Simulation summary

1. rhombohedral RuNbCN (#160): PET-OMat-S (machine-learned potential) single-crystal elastic constant C11 496.1 GPa, single-crystal elastic constant C12 211.9 GPa, single-crystal elastic constant C13 136.9 GPa, single-crystal elastic constant C33 217.3 GPa, single-crystal elastic constant C44 -20.82 GPa
2. cubic molybdenum fluoride (MoF3) (#221): r2SCAN+U largest atomic magnetic moment 1.74 μ_B, magnetic polarization J 0.00 T, E(lowest non-FM order) − E(FM) -90.8 meV per magnetic atom [lab value: MoF3 (rhombohedral VF3 type, R-3c): ordered moment 3 μB (for Mo, approximate, neutron diffraction)]
3. trigonal cesium thorium bromide (Cs2ThBr6) (#164): r2SCAN+rVV10 formation energy from the elements -2.09 eV/atom
4. Li2AuSn (F-43m), at 16 GPa: DFT-LDA average DOS within approximately ±0.2 eV of the Fermi level 0.211 states/eV per atom, avg. Fermi velocity vF 11.71 10⁵ m/s
5. Rh (Fm-3m): GGA-PBEsol volume 13.5 Å³/atom [lab value: volume 13.75 Å³/atom (diffraction)]
6. trigonal Zr2CP (#164): PET-OMat-S (machine-learned potential) minimum optical phonon frequency ω_min at the Γ point (imaginary modes negative) 175.9 cm^-1
7. ilmenite-type LiTaO3: HSE06, on the structure from PBE0, of the electrons alone, at long wavelengths n_HSE06 1.916, HSE06 birefringence 0.291 [lab value: LiTaO3 (R3c): size of the birefringence 0.006 (single crystal, at 589 nm); LiTaO3 (trigonal, R3c): refractive index 2.176 (at 633 nm)]
8. tetragonal Th-Bi compound ThBi2 (#129): PET-OMat, quasi-harmonic to first order, on a structure that the potential relaxed and DFT didn't MLIP-predicted c-axis CTE at room temperature -1.3 ppm/K
9. orthorhombic MgZnNBr (#63): r²SCAN volume 18.1 Å³/atom
10. rhombohedral Ca2NBr (#166): r2SCAN+rVV10 density 3.60 g/cm3, cohesive energy 4.36 eV/atom
11. 3C-AlN: r²SCAN volume 10.4 Å³/atom [lab value: AlN (P63mc): volume 10.43 Å³/atom (diffraction)]
12. tetragonal zirconium titanium oxide (ZrTiO4) (#123): GW (G0W0@PBE) theoretical energy gap 2.68 eV [lab value: ZrTiO4 (alloy, Pbcn): band gap 3.65 eV (diffuse reflectance at room temperature)]
13. tetragonal NaSr2LaTi4O12 (#111): r2SCANh density 5.14 g/cm3
14. monoclinic Zn3(BO3)2 (#15): r²SCAN formation energy from the elements -2.08 eV/atom
15. antiperovskite MgCNi3: MACE-MPA-0 (machine-learned potential) volume 11.1 Å³/atom
16. MgCdTe2 (P-4m2): PET-OMAD-S+D3(BJ) (machine-learned potential) volume 32.5 Å³/atom